## C18H14N2O4Zn (C2/c)
r²SCAN+rVV10 shifted to the HSE06 gap results
energy at which direct absorption first reaches 1 per micrometre: 4.76 eV
calculated absorption edge offset above Eg: 0.06 eV
energy at which direct absorption first reaches 10 per micrometre: 5.21 eV
direct contribution to the absorption coefficient at 589 nm: 0.00 per μm
η_max of an ideal 0.5 μm thick solar cell (direct transitions only): 0.0 %

## Ir3 Te2 (R32)
PET-OMat-S (machine-learned potential) results
remark: without LO-TO splitting
highest optical phonon frequency at Γ: 189 1/cm

## C1 Ga2 V4 (Fd-3m)
r2SCAN results
E_f: -0.4 eV per atom

## Sr2ScCrAsO3 (P4/nmm)
r2SCAN results
remark: has imaginary modes
minimum phonon frequency (negative if imaginary): -54 1/cm
largest phonon frequency in the Brillouin zone: 726 1/cm

## Al2 Ca3 N4 (C2/c), at T = 600 K
r2SCAN results
cubic force at classical thermal amplitudes (% of harmonic): 19
percentage of the inverse lifetime of heat-carrying phonons due to four-phonon collisions: 16
Wigner coherence term as a percentage of total κL: 27

## Ge1 Hf2 (I4/mcm)
HISS results
calculated Eg: 0.0 eV
observed: band gap = 0 eV (metallic, no gap)

## Cd0.125Mg0.875S/MgS0.9375Se0.0625 on GaAs(001)
HSE06+SOC results
conduction band offset ΔEc (positive if lower in Cd0.125Mg0.875S): 0.265 eV
valence band offset ΔEv (positive if lower in MgS0.9375Se0.0625): 0.033 eV
calculated band gap Eg of Cd0.125Mg0.875S: 4.050 eV
calculated band gap Eg of MgS0.9375Se0.0625: 4.348 eV

## Ba1 Pd1 Te3 Zr1 (P21/m)
r²SCAN+rVV10 results
per-atom electron population of the occupied Ba(5p) states: 6.0
occupied Ba 5p band center relative to the Fermi level: -14.08 eV
per-atom electron population of the occupied Pd(4d) states: 9.4
occupied Pd 4d band center relative to the Fermi level: -2.78 eV
per-atom electron population of the occupied Zr(4d) states: 2.9
occupied Zr 4d band center relative to the Fermi level: -3.01 eV

## Cd2 Sn1 Ti1 (P4/mmm)
r²SCAN-L results
E_f: 0.0 eV per atom

## Ba1 In1 Sc1 (P4/nmm)
r2SCAN results
Drude plasma frequency: 0.37 eV
rms band velocity at the Fermi level: 2.56 ×10⁵ m/s
lowest plasma frequency ωp: 0.23 eV
largest principal plasma frequency: 0.42 eV
figure of merit ρλ along the optimal transport axis: 958 ×10⁻¹⁶ Ω m²

## Mo1 Ru1 Ti6 (I4/mmm)
r2SCAN results
minimum titanium–molybdenum bond distance d_min: 2.66 Å
minimum titanium–ruthenium bond distance d_min: 2.66 Å
distance between nearest titanium atoms: 2.87 Å

## sinoite (disilicon dinitride oxide), point defect Au_i, at the chemical potential limit most favorable to the defect
r²SCAN with HSE06 band edges results
defect formation energy ΔHD,q (q = +1, EF = EV): 0.85 eV
defect formation energy ΔHD,q (q = 0, EF = EV): 4.43 eV
defect formation energy ΔHD,q (q = -1, EF = EV): 8.41 eV

## MgZn3SeTe2S (Pm)
r²SCAN+rVV10 results
E_f: -0.8 eV per atom

## ZnAl2Se4 (I-4), Ni on Zn's site
r²SCAN with HSE06 band edges results
donor level (+/0) above Ev: 0.46 eV
donor level (+/0) below Ec: 2.84 eV
acceptor level (0/−) above Ev: 2.14 eV
acceptor level (0/−) below Ec: 1.16 eV

## Sc1 W2 (P63/mmc)
r2SCAN results
volume per atom: 18 Å³/atom

## fcc Al (111)/Td-WTe2 (001) interface
r²SCAN+rVV10 results
work of interfacial separation: 0.431 J/m2
smallest cross-interface atomic separation: 3.08 Å
contact potential difference Φ(Al) − Φ(WTe2): -0.529 eV

## Ca2 Hf1 P4 Zr1 (P2/m)
r2SCAN results
remark: metallic, and in good metals electrons carry most of the heat
B/G ratio: 1.43
P-wave velocity VP: 6.00 km s⁻¹
shear sound velocity: 3.61 km s⁻¹
average speed of sound: 3.99 km s⁻¹
T_Debye: 430 K
amorphous limit of the lattice thermal conductivity: 0.96 W/m-K

## Ag1 Pd4 Sn1 (F-43m)
SevenNet-l3i5 (machine-learned potential) results
E_f: -0.1 eV per atom

## C16H15F6N2P (P-1)
r²SCAN+rVV10 results
mean Bader effective charge QB of C: 0.14 e
mean Bader effective charge QB of H: 0.10 e
mean Bader effective charge QB of P: 3.99 e
mean Bader effective charge QB of N: -1.34 e
mean Bader effective charge QB of F: -0.83 e

## F1 K5 O16 Pr4 Si4 (I-4)
r2SCAN results
remark: 4f levels left out
rate of change of the band gap with pressure: 64.5 meV/GPa
calculated hydrostatic deformation potential of the gap (dE_g/dlnV): -6.33 eV
calculated dE_g^dir/d ln V: -6.33 eV
hydrostatic bulk modulus: 98.1 GPa

## La3Co3Au (P21/m)
r2SCAN results
mean Bader effective charge QB of La: 1.16 e
mean Bader effective charge QB of Co: -0.60 e
mean Bader effective charge QB of Au: -1.68 e

## Fe6 Ir1 Rh5 (Immm)
r2SCAN results
DOS at EF: 0.84 per eV per atom

## As1 F1 Mg1 O4 Pb1 (C2/c)
SevenNet-0 (machine-learned potential) results
incompressibility: 78 GPa

## Cu1 K1 S2 Zn1 (Cmme)
r2SCAN results
hole mass along the a-axis: 0.66 m₀
hole eff. mass (b direction): 3.5 m₀
c-axis hole effective mass: 3.7 m₀